First-principles data

With r2SCAN+rVV10, we obtain for C8H9NO6 [Pc] a convex hull distance ΔE_hull of 175 meV/atom, a cohesion energy of 4.94 eV per atom and a crystal density of 1.68 g/cm³.
With r2SCAN, quasi-harmonic to first order, we obtain for zircon-type HfSiO4 an axial thermal expansivity (1/c)(dc/dT) at room temperature from the r2SCAN meta-GGA of 4.3 ×10⁻⁶ K⁻¹. As measured, HfSiO4 (I41/amd) has a linear thermal expansion coefficient of 5.1 10⁻⁶/K (along c, 293 to 1293 K).
With DFT (r2SCAN), we obtain for VFe2B4 [Immm] a magnetic moment per atom of 0.00 Bohr magnetons per atom.
With r2SCAN+rVV10 with HSE06 band edges, we obtain for the orthorhombic La2TiO5(001)/orthorhombic SrH2(100) interface a ΔEv (La2TiO5 relative to SrH2) of -1.44 eV and a ΔEc (La2TiO5 relative to SrH2) of -0.558 eV.
Calculations on Bi2MgSnO6 [P21/c] with DFT (r2SCAN) yield a calculated smallest direct gap of 3.52 eV and a calculated Eg (with SOC) of 2.85 eV.
With DFT (r2SCAN), we obtain for BaLa4Ag5 [P4/mmm] a crystal density of 7.09 g/cm³, a formation energy ΔEcp relative to the most competing phases of 20 meV/atom, a cohesion energy of 3.46 eV per atom and a density of states at the Fermi energy of 0.80 per eV per atom.
With hybrid DFT (HSE06), we obtain for Sr3Pa2MgP6 [C2/m] a calculated smallest direct gap of 1.50 eV, a calculated Eg (with SOC) of 1.42 eV and a calculated Eg^dir (with SOC) of 1.47 eV.
With HSE06 + SOC, we obtain for the GaAs/Mg0.375Zn0.625Se heterojunction, coherently strained to (110)-oriented GaAs (remark: this method failed a lab check: barrier for electrons) a ΔEc (Mg0.375Zn0.625Se relative to GaAs) of 0.155 eV.
Calculations on a Si monovacancy (V_Si) in o-SiP (Wyck. 4a, frac. coords. 0 0.2 0.44) with r2SCAN+rVV10 with HSE06 band edges (remark: further charges may be stable) yield a zero-phonon transition energy for hole capture by the q = -1 defect of 1.29 eV, a relaxation energy E_rel (hole capture, initial charge -1) of 0.21 eV, an avg. phonon energy (h⁺ capture at q = -1) of 37 meV, a lower bound on the Huang–Rhys factor S for hole capture in charge state -1 of 5.7, a ΔEb (classical, nonradiative hole capture, q = -1) of 1.34 eV and an Eem (radiative h⁺ capture, initial charge -1) of 1.07 eV.
Calculations on CuFeSeS [Pmm2] (temperature: 300) with DFT (r2SCAN) (remark: without scattering by spins) yield a largest principal value of the r2SCAN BTE lattice thermal conductivity tensor at room temperature of 9.96 W/m-K, a lattice contribution to the thermal conductivity at room temperature (directional average, single isotope per element, r2SCAN + BTE) of 9.01 W/m-K, a lattice thermal conductivity along the a axis at room temperature from the Boltzmann transport equation with r2SCAN of 9.96 W/m-K, a component of the lattice thermal conductivity tensor along b at room temperature (DFT-r2SCAN, BTE) of 9.39 W/m-K and a lattice thermal conductivity κL in the c direction at room temperature from the phonon BTE with the r2SCAN functional of 7.37 W/m-K.
Calculations on Ca2Te3O8 [P-1] with DFT (r2SCAN) yield a m*h (14° off [110]) of 1.5 m_0, a m*h (17° off [1−11]) of 2.5 m_0 and a m*h (22° off [10−1]) of 19 m_0.
With r2SCAN+U shifted to the HSE06 gap, we obtain for Mn2Nb3VO12 [Pc] a calculated absorption onset relative to the band gap of 0.03 eV, a direct absorption edge (α = 10 μm⁻¹) of 2.42 eV, a direct absorption coefficient at 589 nm of 0.00 per μm and an ideal solar cell efficiency η (thickness L = 0.5 μm, direct absorption) of 16.1 %.
With r2SCAN+rVV10, we obtain for 58.7Ta2O5-41.3HfO2 glass (mol%) (remark: a learned potential made the glass) a harmonic cV at 100 K of 0.125 kJ/(kg K), a harmonic cV at 150 K of 0.182 kJ/(kg K), a harmonic cV at 200 K of 0.227 kJ/(kg K), a harmonic cV at 250 K of 0.260 kJ/(kg K), a harmonic cV at room temperature of 0.286 kJ/(kg K) and a harmonic cV at 400 K of 0.319 kJ/(kg K).
With hybrid DFT (HSE06), we obtain for KMgNpTe3 [P21/m] a calculated smallest direct gap of 1.96 eV.
Calculations on Y6BiAs5 [C2/m] with r2SCAN+rVV10 yield a ΔEf of -1.69 eV per atom.
Calculations on Rh6ZnGa5 [Cmmm] with DFT (r2SCAN) yield an abs. cross section per particle volume (small sphere in water, 400–700 nm) of 15 μm²/μm³ and an abs. cross section per particle volume (small sphere in water, 700–1350 nm) of 6.5 μm²/μm³.
With v2-sregTM, we obtain for ScIr2In [Fm-3m] a DOS within ~0.2 eV of EF of 0.187 states/eV per atom and a mean Fermi velocity ⟨vF⟩ of 4.275 10⁵ m/s.
With r2SCAN+rVV10 shifted to the HSE06 gap, we obtain for TiSn(PO4)2 [P21/m] a direct absorption edge (α = 1 μm⁻¹) of 3.09 eV, a calculated absorption onset relative to the band gap of 0.07 eV, a direct absorption edge (α = 10 μm⁻¹) of 3.15 eV, a direct absorption coefficient at 589 nm of 0.00 per μm and an ideal solar cell efficiency η (thickness L = 0.5 μm, direct absorption) of 3.5 %.
Calculations on NiSn2F6 [P-3] with r2SCAN+U+rVV10 yield a magnetic moment per atom of 0.00 Bohr magnetons per atom.
Calculations on an interstitial H atom (H_i) in Al4SnSe7 [Pc] with r2SCAN+rVV10 with HSE06 band edges yield a (+/-) transition level above the valence band of 1.62 eV and a (+/-) transition level below the conduction band of 1.59 eV.
With hybrid DFT (HSE06), we obtain for a Cd monovacancy (V_Cd) in CdSiAsP [I212121] a (2+/0) transition level above the valence band of 0.03 eV, a (2+/0) transition level below the conduction band of 1.81 eV, a (0/2-) transition level above the valence band of 0.34 eV and a (0/2-) transition level below the conduction band of 1.51 eV.
With DFT (r2SCAN), we obtain for EuYAl6(BO3)8 [C2] a Eu 5d orbital occupancy per atom of 1.1, a normalized first moment of the occupied Eu 5d projected density of states about the VBM of -3.22 eV, a Eu 4f orbital occupancy per atom of 6.2, a normalized first moment of the occupied Eu 4f projected density of states about the VBM of -1.01 eV, an Y 4d orbital occupancy per atom of 1.1 and a normalized first moment of the occupied Y 4d projected density of states about the VBM of -3.16 eV.
Calculations on BiCu3Se4 [Pmn21] with DFT (r2SCAN) yield an occupied Se 4p band center relative to the Fermi level of -3.37 eV.
With hybrid DFT (HSE06), we obtain for CaYMo2O6 [Pm] a calculated smallest direct gap of 1.47 eV.